DFT results

L12 Pb3U, Al-for-Pb substitution (Al_Pb), 1 out of 24
functional: PBEsol
remark: not the ground state
lattice constant a: 4.720 angstrom
average distance from the impurity site to the 12 nearest atoms: 3.284 angstrom
relative change in volume per atom: -1.122 %

C27NbSi26 [F-43m, cubic]
functional: r2SCAN
lattice constant a: 13.13 angstrom

α-tungsten
functional: r2SCANh
lattice constant a: 3.165 angstrom
observed: a = 3.163 Å (bcc)

Ca2SrZn3 [P4/mmm, tetragonal]
functional: r2SCAN
lattice constant a: 3.749 angstrom
c-axis lattice parameter: 11.10 angstrom
ρ_calc: 3.871 g cm⁻³
avg. NN distance rNN: 3.192 angstrom

Nb5Mn [Cmmm]
functional: r2SCAN
lattice constant a: 4.638 angstrom
cell length b: 13.49 angstrom
c-axis lattice parameter: 3.209 angstrom
ρ_calc: 8.593 g cm⁻³
avg. NN distance rNN: 2.699 angstrom
average nearest-neighbor distance around Nb (CN = 14): 2.985 angstrom

Pd2Ga [Pnma]
functional: revTPSS
lattice constant a: 5.441 angstrom
cell length b: 4.056 angstrom
c-axis lattice parameter: 7.771 angstrom
observed: a = 5.493, b = 4.064, c = 7.814 Å (diffraction, on the paper's own axes)

C3GaNSn3 [Pm, monoclinic]
functional: HSE06
lattice constant a: 5.654 angstrom
cell length b: 3.489 angstrom
c-axis lattice parameter: 6.003 angstrom
ρ_calc: 6.671 g cm⁻³
avg. NN distance rNN: 2.096 angstrom
conventional-cell β: 90.12 degrees

AsCu2SbSr [P4/nmm, tetragonal], Sn-for-Sb substitution (Sn_Sb), 1 out of 8
functional: r2SCAN
lattice constant a: 4.460 angstrom
c-axis lattice parameter: 10.32 angstrom
average distance from the impurity site to the 5 nearest atoms: 2.626 angstrom
relative change in volume per atom: -0.018 %